Calculated properties

In experiments on AlGa2N3 (alloy, P63mc), the band gap is 4.09 eV (film, photoluminescence peak). When AlGa2N3 (P3m1) ((0001)-plane biaxial strain: +2%, cell clamped out of plane) is calculated with GLLB-SC, the calculated electronic band gap is 3.5 eV.
When Li2Os3V3 (R32) is calculated with DFT (r2SCAN), the calculated electronic band gap is 0.0 eV.